First-principles data

As measured, AlSb (F-43m) has a shear modulus of 31.9 GPa, a Young's modulus of 83 GPa (polycrystal, 298 K), a Poisson's ratio of 0.268 (isotropic average of measured elastic constants), a C11 of 89.4 GPa (300 K) and a C12 of 43.4 GPa. We ran vdW-DF-cx on AlSb (F4̄3m, cubic) and found that its isotropic shear modulus is 29.1 GPa, its isotropic Young's modulus is 73.9 GPa, its isotropic Poisson's ratio is 0.271, its elastic constant C11 is 80.4 GPa, its elastic constant C12 is 40.6 GPa and its elastic constant C13 is 40.6 GPa.

We ran r²SCAN on Cu₈O₇ (Cm, monoclinic) and found that its vibrational free energy (50 K) is 58 meV/atom, its vibrational free energy (100 K) is 55 meV/atom, its vibrational free energy (200 K) is 44 meV/atom, its vibrational free energy (298 K) is 24 meV/atom, its vibrational free energy (600 K) is -75 meV/atom and its vibrational free energy (1000 K) is -262 meV/atom.

We ran r2SCAN+U on CoBa₂F₆ (P1̄, triclinic) and found that its isochoric specific heat at 298 K is 0.453 J/(g K).

When SnMgSb₂ (I4̄2d, tetragonal) is calculated with r²SCAN, the band gap's slope at 300 K (by thermal expansion) is -0.06 meV/K, the band gap's zero point shift (by thermal expansion) is -15 meV and the band gap's shift at 300 K (by thermal expansion) is -23 meV.

When PtTe (R3̄m, rhombohedral) is calculated with r2SCAN+rVV10, the states at the Fermi level per eV per atom of its element (Pt 5d) is 0.27, the states at the Fermi level per eV per atom of its element (Te 5s) is 0.016 and the states at the Fermi level per eV per atom of its element (Te 5p) is 0.61.

When Cs₂KCoC₆N₆ (P2₁/c, monoclinic) is calculated with r²SCAN, the energy above hull is 25 meV/atom, the cohesive energy is 5.34 eV/atom and the density is 2.52 g/cm³.

When CrSbO₅ (C2/c, monoclinic) is calculated with r2SCAN+U, the isochoric specific heat at 298 K is 0.493 J/(g K).

When V₂AlScO₆ (P1, triclinic) is calculated with r2SCAN+U, the electrons per atom (filled shells, Sc 3d) is 1.2, the band centre from the valence band top (filled shells, Sc 3d) is -4.77 eV, the electrons per atom (filled shells, Al 3p) is 0.6, the band centre from the valence band top (filled shells, Al 3p) is -5.80 eV, the electrons per atom (filled shells, V 3d) is 3.1 and the band centre from the valence band top (filled shells, V 3d) is -2.47 eV.